First-principles data

1. Sr2Bi2O7 [Imma, #74], V_Sr, Wyckoff 4c, x = 0.25, y = 0.25, z = 0.25: r²SCAN with HSE06 band edges zero-phonon line for hole capture in charge state +1 1.06 eV, Franck–Condon relaxation energy on hole trapping by the +1 charge state 0.69 eV, ⟨ħω⟩ (h⁺ capture, initial q = +1) 30 meV, classical hole capture barrier (q = +1) 0.05 eV
2. amorphous Ta72Hf22Zr6 oxide: r²SCAN+rVV10 (remark: a learned potential made the glass) gravimetric density 7.668 g/cm^3, Young's modulus 99.402 GPa, average coordination number of the cations 5.831, average bond distance 2.007 Å, formation energy relative to the pure elements -3.187 eV atom⁻¹
3. delafossite copper gallium oxide, Au_Ga, Au doping level: 14.3%: HSE calculated max. energy gap near EF 1.749 eV, calculated ε(lowest unoccupied) − ε(highest occupied) 1.749 eV, net spin magnetisation per cell 2 μ_B, largest atomic spin magnetic moment 0.919 μ_B; vs lab value: undoped CuGaO2 (R-3m): band gap = 2.55 eV (powder, optical absorption)
4. Al5SiS4 [I4/m], at 12 GPa: HSE calculated energy gap 0.00 eV